Calculations on Mg2SbN in R-3m, No. 166 with r2SCAN yield a calculated energy band gap of 0.00 eV.
Calculations on Zr2Rh3In2 in R-3m with r2SCAN yield a main component Vzz of the EFG tensor at Zr of 10.9 ×10²¹ V/m², a η of the EFG at Zr of 0.00, a Zr NQCC (absolute value) of 46.5 MHz, a highest ν_NQR(Zr) of 13.9 MHz, a main component Vzz of the EFG tensor at In of -9.28 ×10²¹ V/m² and a η of the EFG at In of 0.00.
Calculations on Sn4SiSe6 in Cc, No. 9 with r2SCAN+rVV10 shifted to the HSE06 gap yield a calculated blueshift of the absorption onset from the bandgap of 0.07 eV, a photon energy at which the direct absorption coefficient reaches 10 μm⁻¹ of 1.67 eV, a direct-transition absorption coefficient α(589 nm) of 27 per μm and an ideal solar cell efficiency η (thickness L = 0.5 μm, direct absorption) of 28.6 %.
Calculations on IrRuCa2O6 in P2_1/c, No. 14 (double counting: following, bands: pbesol, kelvin: 600) with PBEsol+DMFT at 600 K yield a minimum of the magnetic-ion character at the VBM and at the CBM (DMFT, 0 if gapless or if the gap is set by a wide band) of 10 %.
With r2SCAN+rVV10, we obtain for the (11-1) face of Rb4Te3S3 in P1, No. 1 a γ_surf of 0.30 J/m2.
As measured, unstrained Ca3SiO (Pnma) has a volume of 20.98 Å³/atom (diffraction). Calculations on Ca3SiO in Imma (+1% uniaxial strain along [100]) with HSE06 yield a V/N of 21.1 A^3/atom.
With r2SCAN, we obtain for Zn5ZrY4 in P4/mmm, No. 123 a fractional change in magnetic moment per fractional change in volume of 1.71 and a bulk modulus (K) of 71.8 GPa.
With HSE06, we obtain for B in place of Ga at the interface of InAs on GaSb(001) (1.33×10¹⁴ per cm²) an impurity segregation energy (interface minus bulk GaSb) of 0.00 eV and a band offset shift (InAs − GaSb) of 0.00 eV.